DFT results

amorphous C60H40 at 2.467 g/cm³ | r2SCAN+rVV10 (remark: a learned potential made the glass; the glass is under strong stress) | harmonic heat capacity at 500 K 1.52 J/(g K) | harmonic heat capacity at 600 K 1.80 J/(g K)
Ti₃NbCN₂ (No. 44) | PBEsol | mean atomic volume 11 A^3/atom
TiNbWAl9 (Fmm2) | HSEsol | D(E) averaged from about 0.4 eV below to about 0.4 eV above E_F 0.150 states/eV per atom
CdCl2-type cadmium bromide (No. 166) | r2SCAN+rVV10 | principal component of the electric field gradient at the cadmium site 0.78 ×10²¹ V/m² | Cd-site field-gradient asymmetry parameter 0.00 | principal component of the electric field gradient at the bromine site -4.19 ×10²¹ V/m² | Br-site field-gradient asymmetry parameter 0.00 | unsigned quadrupole coupling constant (QCC) of Br 31.2 MHz | highest ν_NQR(Br) 15.6 MHz
ScTiO (No. 129) | r²SCAN | bulk modulus 148 GPa
La₃CrWO₆S₃ (No. 176) | r²SCAN | W 5d PDOS per atom integrated over occupied states 3.0 | band center ε_5d − E_VBM of occupied W states -5.59 eV | O 2p PDOS per atom integrated over occupied states 4.8 | band center ε_2p − E_VBM of occupied O states -3.49 eV | S 3p PDOS per atom integrated over occupied states 4.6 | band center ε_3p − E_VBM of occupied S states -2.36 eV
glassy germanium-arsenic-tellurium-selenium (13 at.% Ge, 7 at.% As, 28.8 at.% Te and 51.2 at.% Se) | HSE06 (remark: a learned potential made the glass) | theoretical gap without tail states 1.825 eV
Co₂PaUO₈ (No. 119) | r2SCAN+U | E above hull 101 meV atom⁻¹ | density 7.53 g cm⁻³
Gd₃ScO (No. 221) | SevenNet-0 (machine-learned potential) (remark: not the ground state) | lowest zone-center optical phonon frequency (negative if imaginary) -171.9 cm^-1
Mg₈In₂Ga (No. 12) | r²SCAN | Drude plasma energy ħΩ_p 6.77 eV | Fermi-surface rms average of v_F 10.1 ×10⁵ m/s | figure of merit ρ_0λ 11.4 ×10⁻¹⁶ Ω m² | minimum plasma frequency 6.65 eV | largest intraband plasma frequency 6.87 eV | resistivity × MFP along the best axis 11.1 ×10⁻¹⁶ Ω m²
Sr2AlGeP (P21/m) | r2SCAN+rVV10 | lattice vibrational free energy at 50 K 31 meV atom⁻¹ | lattice vibrational free energy at 100 K 27 meV atom⁻¹ | lattice vibrational free energy at 200 K 6 meV atom⁻¹ | lattice vibrational free energy at 298 K -26 meV atom⁻¹ | lattice vibrational free energy at 600 K -165 meV atom⁻¹ | lattice vibrational free energy at 1000 K -408 meV atom⁻¹
BaAgAs₂ (No. 63) | r2SCAN+rVV10 | average QTAIM charge of Ba 1.33 e | average QTAIM charge of Ag -0.06 e | average QTAIM charge of As -0.63 e
TaMoN(110) surface (No. 129), 8.7 Å film | HSE06 | theoretical E_g 0.0 eV
Hf₃SiO₈ (No. 121), mobile electrons | r2SCAN + SOC | thermoelectric power at 300 K and a carrier density of 1e+18 cm⁻³ -664 uV/K | thermoelectric power at 300 K and a carrier density of 1e+19 cm⁻³ -467 uV/K | thermoelectric power at 300 K and a carrier density of 1e+20 cm⁻³ -276 uV/K | thermoelectric power at 300 K and a carrier density of 1e+21 cm⁻³ -133 uV/K
LaY₂P₃ (No. 71) | r²SCAN | wavelength of the dip in reflectivity 520 nm | reflectance at the dip minimum 32 %
CuWO₄ (copper tungstate) (No. 2), neutral W-site vacancy, W-rich | r²SCAN | formation energy before geometry optimization 16.96 eV | total magnetic moment change ΔM 0.0 μ_B
glassy germanium-antimony-tellurium (37 at.% Ge, 14 at.% Sb and 49 at.% Te) | r2SCAN+rVV10 (remark: a learned potential made the glass; this method failed its lab check; its conductivities tend to be low) | Allen-Feldman thermal conductivity at 300 K 0.160 W m-1 K-1 | α(300 K) 0.125 mm²/s
glassy B₂₄.₃Si₇.₃Al₆.₉O₆₁.₅ | r²SCAN (remark: a learned potential made the glass) | static dielectric constant ε_0 4.123
ErRuGa₃ (No. 221) | r²SCAN | elastic constant C11 184 GPa | elastic constant C12 95.5 GPa | elastic constant C44 86.5 GPa
MnS₂ (manganese disulfide) (No. 58), (100) slab, S-terminated, with Mn beneath | r²SCAN | site-projected magnetic moment of the outermost Mn atoms 3.26 μ_B
Sr₂CaSn₂ (No. 12) | r²SCAN | DOS(E_F) (with SOC) 0.22 per eV per atom
LaRhAl₄Si₂ (No. 123) | r²SCAN | Drude plasma energy 3.8 eV | ⟨v_F²⟩^(1/2) 0.57 ×10⁶ m/s | DOS at E_F summed over both spin channels 0.31 per eV per atom | electron–phonon coupling constant λ 0.45 | electron–phonon transport coupling constant λ_tr 0.46 | phonon energy at which the cumulative transport electron-phonon coupling reaches half its total 19 meV
In₂S₃ (indium sulfide) (No. 36) | r2SCAN+rVV10 | bulk modulus 40 GPa; vs lab value: In2S3 (I41/amd): bulk modulus = 63 GPa (powder, high-pressure X-ray diffraction)
NaLuAg₂Cl₆ (No. 146), at 6 GPa | HSE06 (remark: doubtful) | directional harmonic mean hole mass ⟨1/m_h*⟩⁻¹ 3.053 m₀
Hf₅Mo₅Ge₆ (No. 150), neutral Hf-site vacancy (15-fold site), 32-atom cell, from the pure elements | MACE-MPA-0 (machine-learned potential) | E_f 2.7 eV
TlPa₂Cl₈ (No. 2) | r2SCAN+rVV10 | unsigned on-site spin magnetic moment (Pa, w/ SOC) 1.23 μ_B | net spin moment μ_S from a spin-orbit calculation 2.80 μB per formula unit
Au₂Pb₃ (No. 194) | LDA | D(E) averaged from about 0.2 eV below to about 0.2 eV above E_F 0.493 states/eV per atom
MnCrTe3 (R-3) | r2SCAN+rVV10 | ρ × λ (worst axis) 48.4 ×10⁻¹⁶ Ω m² | current spin polarization 84 %
CsMn(SCN)₃ (No. 14), neutral C-site vacancy, site 4e at 0.04 0.6 0.08, C-rich | r²SCAN | formation energy before geometry optimization 5.11 eV | total magnetic moment change ΔM 2 μ_B
Ba2AlRuO6 (R-3m), at 600 K | r²SCAN | lattice heat conductivity 2.8 W m-1 K-1 | isotopically pure lattice thermal conductivity 2.8 W m-1 K-1 | κ_lat (grain size 100 nm) 2.4 W m-1 K-1 | lattice thermal diffusivity α_L 0.95 mm²/s | constant-volume heat capacity 2.97 MJ/(m³ K) | mode-heat-capacity-weighted average anharmonic linewidth as a percentage of frequency 4.0
RbAlBr₆ (No. 1) | HSE06 | theoretical direct band gap 3.35 eV | theoretical band gap in the presence of spin-orbit coupling 3.21 eV | theoretical minimum direct band gap with spin-orbit coupling 3.31 eV
CuAuAl₂Te₄ (No. 82), temperature: 600, bands: hse06, carriers: electrons, doping: 19 | perturbation theory (r2SCAN) | electronic dielectric constant supplied to AMSET 9.4